Computed values

According to DFT-HSE06, ClGe2Si7 in R-3m has a theoretical E_gap of 1.15 eV.
According to DFT-r2SCAN, RbK3O2 in P42/mcm has a theoretical E_gap of 2.07 eV.
At the DFT-HSE06 level, Li5NS in P63/mmc shows a theoretical E_gap of 3.44 eV.
At the PBE+D3 level, GaSb (gallium antimonide) (+1.5% biaxial strain in the (110) plane) shows a theoretical E_gap of 0.00 eV. When unstrained GaSb (sphalerite, F-43m) is measured, the band gap is 0.68 eV (298 K).
According to DFT-r2SCAN, CrGe3La in P63/mmc has a theoretical E_gap of 0.00 eV. In experiments on it, the band gap is 0 eV (hexagonal, metallic, no gap).
At the DFT-HSE06 level, AgAu3Se2 in R-3m shows a theoretical E_gap of 1.51 eV.
At the DFT-r2SCAN level, Be3Os in Pmmn shows a theoretical E_gap of 0.00 eV.
At the HSE03 level, cubic antiperovskite Ca3NSb shows a theoretical E_gap of 0.93 eV.
According to DFT-HSE06, TlF (thallous fluoride) in F-43m has a theoretical E_gap of 3.82 eV.
At the HSE06@PBE level, Bi3SSbSe2Te3 in Cm shows a theoretical E_gap of 0.67 eV.
At the DFT-PBE level, K (potassium metal) in Fm-3m shows a theoretical E_gap of 0.00 eV. Experimentally, K (Im-3m) has a band gap of 0 eV (a metal, no gap).
At the r2SCAN+rVV10 level, Ba4N7 in P-1 shows a theoretical E_gap of 0.00 eV.
At the r2SCAN+U level, BaAg2MnV2O8 in P-3 shows a theoretical E_gap of 2.56 eV.
According to DFT-r2SCAN, Li3NaO4Si in I41/a has a theoretical E_gap of 5.44 eV.
At the DFT-r2SCAN level, Pd2ScZn in Fm-3m shows a theoretical E_gap of 0.00 eV.
According to r2SCANh, Re3SnAs6 in Cmce has a theoretical E_gap of 1.38 eV.
At the DFT-HSE06 level, CsAlO2 (cesium aluminate) in Fd-3m shows a theoretical E_gap of 6.14 eV.
At the DFT-HSE06 level, O5SbTa in Cc shows a theoretical E_gap of 4.14 eV.
According to r2SCAN+rVV10, ClHg2O in C2/c has a theoretical E_gap of 2.08 eV.
At the DFT-r2SCAN level, CdP2Sr2 in Pmmn shows a theoretical E_gap of 1.04 eV.
At the DD-r2SCANH level, BeP2O6 (beryllium metaphosphate) in I-42m shows a theoretical E_gap of 11.37 eV.
According to vdW-DF2, 3R-tungsten disulphide has a theoretical E_gap of 0.90 eV. In the lab, WS2 (R3m) shows an optical gap of 2.07 eV (3R).
According to DFT-HSE06, α-germanium monosulfide has a theoretical E_gap of 1.76 eV. Experiment gives it a band gap of 1.56 eV (orthorhombic layered alpha-GeS, 300 K, optical absorption).
At the DFT-PBEsol level, BrO3Rb in R3m shows a theoretical E_gap of 3.66 eV.